First-principles data

* NaVN2 (Pna21, no. 33): r²SCAN magnetic moment 0.0 μB per atom
* MgZnGe2Te4 (P3m1): r2SCAN+rVV10 computed VBM–CBM gap 1.4 eV
* MgWN2 (P63/mmc), temperature: 300: r²SCAN lattice thermal conductivity along the most conductive direction at 300 K (BTE, r2SCAN) 96.84 W/m-K, isotropic average of the lattice thermal conductivity tensor at 300 K without isotopic disorder (phonon Boltzmann equation, r2SCAN meta-GGA) 89.63 W/m-K, four-phonon scattering fraction for heat-carrying modes at 300 K from the Boltzmann transport equation with r2SCAN 3 %, mean free path above which phonons carry half of the heat at 300 K (Boltzmann transport, r²SCAN) 121.8 nm
* Cu2Nb8O21 (C2/m, no. 12): r2SCAN+rVV10 atomic volume 11 Å^3/atom [experimental value: volume 10.94 Å³/atom (223 K, diffraction)]
* CaZnAl (Imma): r²SCAN solar absorptance of a flat surface 29 %, plasmonic quality factor −ε_1/ε_2 at 300 nm 0.31, reflectance at 300 nm 47 %, luminous transmittance in daylight (10 nm film) 30 %
* B3As2Sb (P3m1): SevenNet-l3i5 (machine-learned potential) atomic volume 15 Å^3/atom
* AlCrO4 (Cmmm, no. 65): the learned potential PET-OMATPES, at its own relaxed structure and not DFT's volume after relaxation with a machine learning potential 9.09 Å^3/atom, ML-potential energy of formation for structures optimised with the same potential -2.422 eV per atom, MLIP energy above competing phases (MLIP-relaxed structures) 78 meV atom⁻¹
* ReF4 (I4/mmm): r2SCAN+rVV10 crystal density 7.29 g/cm3, energy relative to the most stable decomposition products 36 meV atom⁻¹, cohesive energy 4.48 eV per atom [experimental value: ReF4 (tetragonal): density 7.49 g/cm³ (298 K)]
* NaBaH3 (R-3c): r²SCAN E_form -0.5 eV per atom
* NiAs-type TiAs: PET-OMAD-S (machine-learned potential) atomic volume 17 Å^3/atom
* Cs3AuPbGe3 (Pmn21, no. 31): HSE06 computed VBM–CBM gap 1.1 eV
* TiFeCoSi (F-43m): GGA-PBE crystal density 6.77 g/cm3, energy relative to the most stable decomposition products 30 meV atom⁻¹, cohesive energy 5.59 eV per atom, DOS(E_F) 0.48 per eV per atom